Calculations on KScH<sub>2</sub>As<sub>2</sub>O<sub>8</sub> (space group C2/c) with BSE on r²SCAN yield a linear dichroism at the O 1s absorption edge of 5.76 Mb and a BSE core-exciton binding energy of the first O K-edge peak of 2.6 eV.

Calculations on the 193Ir Mössbauer spectrum of Ca<sub>2</sub>CoIrO<sub>6</sub> (space group P2<sub>1</sub>/c) with r²SCAN yield a δ(Ir) relative to metallic Ir of 0.57 mm/s.

With r²SCAN+rVV10, we obtain for Mg<sub>3</sub>BiSb (space group P2<sub>1</sub>/m) a mean force-constant self-term for Mg of 63 N/m, a mean force-constant self-term for Bi of 89 N/m and a mean force-constant self-term for Sb of 89 N/m.

With r²SCAN, we obtain for VRh4Pt2 (space group C2/m) a bulk modulus of 275 GPa.

With SOGGA11, we obtain for NbTi<sub>2</sub>Si<sub>2</sub>C<sub>5</sub> (space group P3m1) a density of states within about 0.2 eV of the Fermi energy of 0.383 states/eV per atom.

With r²SCAN, we obtain for Mg<sub>2</sub>Sc<sub>3</sub>CrS<sub>8</sub> (space group R-3m) an average Bader volume of Mg of 6.5 Å3, an average Bader volume of Sc of 10.0 Å3, an average Bader volume of Cr of 10.1 Å3 and an average Bader volume of S of 30.0 Å3.

Calculations on Cm<sub>2</sub>Se<sub>2</sub>S (space group Cmcm) with r²SCAN+rVV10 shifted to the HSE06 gap yield a calculated absorption edge offset above E<sub>g</sub> of 1.11 eV, a direct absorption onset at α = 10 μm⁻¹ of 2.70 eV, an absorption coefficient at 589 nm from direct transitions of 1.5 per μm and a limiting efficiency of a 0.5-micrometre-thick solar cell based on the direct absorption spectrum of 8.3 %.

As measured, KTaO3 (Pm-3m) has a volume of 12.69 Å³/atom (298 K, diffraction). With GGA-PBEsol, we obtain for cubic KTaO<sub>3</sub> an atomic volume of 12.7 A^3/atom.